Calculations on Fe3NiPt4 in Pmma with r2SCAN yield a theoretical band gap with spin-orbit coupling of 0.00 eV. Calculations on a random alloy of MoSe0.5S1.5 in P63/mmc with HSE06 yield a theoretical band gap with spin-orbit coupling of 1.46 eV, a least direct gap at the points calculated of 2.09 eV and a theoretical gap bowing of 0.00 eV. Experimentally, MoSe0.5S1.5 (alloy, P63/mmc) has an optical gap of 1.79 eV (1 layer, photoluminescence). With r2SCAN, we obtain for Ca2Ni3RhSb4 in P-4m2 a theoretical band gap with spin-orbit coupling of 0.00 eV. With HSE06, we obtain for SrBi(CO₃)₂ in C2/c, No. 15 a theoretical band gap with spin-orbit coupling of 0.00 eV. Calculations on RuIr₃O₈ in Immm, No. 71 with r2SCAN yield a theoretical band gap with spin-orbit coupling of 0.00 eV. With HSE06, we obtain for La₂Ag₂SnSi in P3m1, No. 156 a theoretical band gap with spin-orbit coupling of 0.00 eV. Calculations on PtGaSb in F-43m, No. 216 with r2SCAN yield a theoretical band gap with spin-orbit coupling of 0.00 eV. With r2SCAN, we obtain for ScIrPtSn in F-43m, No. 216 a theoretical band gap with spin-orbit coupling of 0.00 eV.